{"compound": "BaS₄O₁₃", "space_group": "C2/c, monoclinic", "system": "holes", "method": "HSE06 + SOC", "remark": "The holes are so heavy that they may hop rather than move in bands, which the calculation assumes", "Seebeck coefficient at 300 K (doping 1e+18 per cm³) [μV/K]": 778, "Seebeck coefficient at 300 K (doping 1e+19 per cm³) [μV/K]": 580, "Seebeck coefficient at 300 K (doping 1e+20 per cm³) [μV/K]": 381, "Seebeck coefficient at 300 K (doping 1e+21 per cm³) [μV/K]": 179}
{"compound": "HfTl₂I₂Br₄", "space_group": "C2/m, monoclinic", "method": "r2SCAN+rVV10", "electron mass (at 6° from the normal to the bc plane) [m_e]": 1.0, "electron mass (along b) [m_e]": 2.2, "electron mass (at 6° from c) [m_e]": 2.5}
{"compound": "YDS", "space_group": "P2₁/m, monoclinic", "system": "(103)-oriented surface, Si (out of SiO₂) termination above a half-occupied layer of Y₂O₃, 2 O (out of SiO₂) and SiO₂", "method": "r2SCAN meta-GGA", "outer atoms move out from slab middle (Si) [Å]": -0.37}
{"compound": "Sb₄As₃Se", "space_group": "Pm, monoclinic", "method": "r2SCAN+rVV10", "volume [Å³/atom]": 25.7}
{"compound": "CdZn₃Se₄ (cadmium zinc selenide)", "space_group": "P4̄3m, cubic", "method": "r2SCAN meta-GGA", "band edge's slope at 300 K (conduction edge at a fixed lattice) [meV/K]": -0.14, "band edge's zero point shift (conduction edge at a fixed lattice) [meV]": -22, "band edge's shift at 300 K (conduction edge at a fixed lattice) [meV]": -54}
{"compound": "Sc-V-Ru compound ScV₂Ru₃", "space_group": "P4/mmm, tetragonal", "method": "r2SCAN meta-GGA", "states at the Fermi level [per eV per atom]": 0.71}
{"compound": "Ti₄CBi₂", "space_group": "I4/mmm, tetragonal", "method": "r2SCAN meta-GGA", "log moment slope with log volume": 4.20, "hydrostatic bulk modulus [GPa]": 83.2}
{"compound": "LaNiSi₂ (lanthanum nickel silicide)", "space_group": "Cmcm, orthorhombic", "system": "(001)-oriented surface, non-spin-polarized", "method": "r2SCAN meta-GGA", "surface energy [J/m2]": 1.35}
{"compound": "Fm3̄m strontium telluride (100)/F4̄3m aluminum arsenide (110) heterointerface", "method": "r2SCAN+rVV10 with HSE06 band edges", "valence offset (film less substrate) [eV]": 0.08, "conduction offset (film less substrate) [eV]": 0.30}
{"compound": "V-Fe compound VFe₂", "space_group": "I4/mmm, tetragonal", "method": "DFT (PBEsol)", "remark": "doubtful", "elastic constant C12 [GPa]": 179.8, "elastic constant C13 [GPa]": 147.7, "elastic constant C33 [GPa]": 355.1, "elastic constant C44 [GPa]": 103.9, "largest spin moment on one atom [μB]": 1.980, "Poisson's ratio (Hill average)": 0.303}
{"compound": "Im-3m Nb(110) on I4/mmm SrO2(001)", "method": "r2SCAN+rVV10 with HSE06 band edges", "remark": "this method failed a lab check: a barrier's change between two metals on one substrate", "electron barrier [eV]": 2.59, "hole barrier [eV]": 2.12}
{"compound": "cobalt(III) phosphate", "space_group": "Pca2₁, orthorhombic", "method": "HSE06 hybrid DFT", "sizes of the largest moments within atomic spheres (Co) [μB]": 2.98, "sizes of the largest moments within atomic spheres (O) [μB]": 0.14, "expt.": "CoPO4 (Pnma): ordered moment = 3.1 μB (for Co, neutron powder diffraction)"}
{"compound": "AgCaTeI", "space_group": "R3̄m, rhombohedral", "method": "HSE06+D3", "lowest optical phonon at the zone centre (negative if imaginary) [cm⁻¹]": 21.12}
{"compound": "ScZrGe (scandium zirconium germanide)", "space_group": "P4/nmm, tetragonal", "method": "r2SCAN meta-GGA", "electrons per atom (filled shells, Ge 4p)": 3.4, "band centre from the Fermi level (filled shells, Ge 4p) [eV]": -2.44}
{"compound": "Ce-Ni-Zn compound CeNi₂Zn₃", "space_group": "P6/mmm, hexagonal", "method": "r2SCAN meta-GGA", "net moment [μB/atom]": 0.00}
{"compound": "LiBaTeF", "space_group": "P4/nmm", "system": "(102) surface", "method": "HSE06, as a correction to r2SCAN+rVV10", "surface ionisation energy by HSE06 at the most stable face [eV]": 4.78, "surface electron affinity by HSE06 [eV]": 1.39}
{"compound": "La-Pt-Ga compound LaPt₂Ga", "space_group": "P6₃/mmc, hexagonal", "method": "r2SCAN meta-GGA", "permittivity at 633 nm (ε1)": -2.8, "permittivity at 633 nm (ε2)": 9.5}
{"compound": "Sc-Ti-Pt compound ScTiPt₂", "space_group": "P1̄, triclinic", "method": "r2SCAN meta-GGA", "remark": "the magnetic order is undecided", "largest atomic moment [μB]": 0.49, "magnetisation [T]": 0.00, "size of the spin polarisation at Fermi level [%]": 0.00, "lead of parallel spins over the best other order [meV per magnetic atom]": -1}
{"compound": "Sc6Ru7Ga16", "space_group": "Fm-3m", "method": "r2SCAN meta-GGA", "absorption of a small sphere in water (400 to 700 nm) [μm²/μm³]": 20, "absorption of a small sphere in water (700 to 1350 nm) [μm²/μm³]": 5.5}
{"compound": "Pu2OBr8", "space_group": "Immm", "method": "r2SCAN+rVV10", "mean Bader charge (Pu) [e]": 2.16, "mean Bader charge (O) [e]": -1.01, "mean Bader charge (Br) [e]": -0.41}
{"compound": "SrCaSn₂O₆ (strontium calcium tin oxide)", "space_group": "Pmn2₁, orthorhombic", "method": "r2SCAN meta-GGA", "gap slope with pressure [meV/GPa]": 61.9, "calculated gap slope with log volume [eV]": -10.1, "calculated least direct gap slope with log volume [eV]": -10.4, "hydrostatic bulk modulus [GPa]": 163}
{"compound": "V-Cu-Au compound V₁₀CuAu", "space_group": "C2/m, monoclinic", "system": "shear strain of +4.5% between the [010] and [100] directions", "method": "HSE06 hybrid DFT", "calculated band gap [eV]": 0.00}
{"compound": "Hg₂BeTe₃ (mercury beryllium telluride)", "space_group": "Cmc2₁, orthorhombic", "system": "electron transport", "method": "HSE06 + SOC", "highest power factor over relaxation time (300 K) [×10¹⁰ W/(m K² s)]": 2.7, "highest power factor over relaxation time (600 K) [×10¹⁰ W/(m K² s)]": 12, "highest power factor over relaxation time (900 K) [×10¹⁰ W/(m K² s)]": 29}
{"compound": "YbAB", "space_group": "R32, rhombohedral", "method": "r2SCAN meta-GGA", "field gradient Vzz (Al) [×10²¹ V/m²]": -0.39, "field gradient's asymmetry (Al)": 0.37, "quadrupole coupling size (Al) [MHz]": 1.37, "highest NQR line (Al) [MHz]": 0.402}
{"compound": "antiperovskite SnSr₃O", "system": "-1.2% isotropic strain within the (001) plane", "method": "r2SCAN meta-GGA", "energy relative to the unstrained cell [meV/atom]": 2.673, "mean in-plane stress, positive in tension [GPa]": -1.356}
{"compound": "VKTeO₅", "space_group": "P2₁/c, monoclinic", "method": "r2SCAN meta-GGA", "energy above hull [meV/atom]": 0.0, "cohesive energy [eV/atom]": 4.75, "density [g/cm³]": 4.01, "formation energy with spin-orbit coupling [eV/atom]": -1.997}
{"compound": "Am₃O₄Br", "space_group": "Cmcm, orthorhombic", "method": "HSE06 hybrid DFT", "calculated least direct gap [eV]": 2.61}
{"compound": "Ca-Mg-Al compound Ca₅Mg₂Al", "space_group": "Pbam, orthorhombic", "method": "r2SCAN meta-GGA", "energy of formation [eV/atom]": -0.08}
{"compound": "C₈H₁₈ClLiN₂O₄", "space_group": "Fdd2, orthorhombic", "method": "r2SCAN+rVV10", "volume [Å³/atom]": 9.1}
{"compound": "SiP2O7", "space_group": "P63/m", "method": "r2SCAN shifted to the HSE06 gap", "onset of direct absorption at 1 per μm [eV]": 9.02, "calculated onset above band gap [eV]": 0.82, "onset of direct absorption at 10 per μm [eV]": 10.02, "direct absorption at 589 nm [per μm]": 0.00, "efficiency of an ideal solar cell 0.5 μm thick by direct absorption [%]": 0.0}
{"compound": "La₈Sb₃Te₄Se", "space_group": "R3̄m, rhombohedral", "method": "r2SCAN+rVV10", "width of hyperbolic range [eV]": 0.00, "mean interband ε2 from 800 to 2500 nm": 2.8}
{"compound": "Na3NdSc2Te6", "space_group": "C2/m", "system": "Nd on Sc's site, in the growth that favours it most", "method": "r2SCAN+rVV10 with HSE06 band edges", "formation energy with Fermi level at valence band top (charge 0) [eV]": 0.15}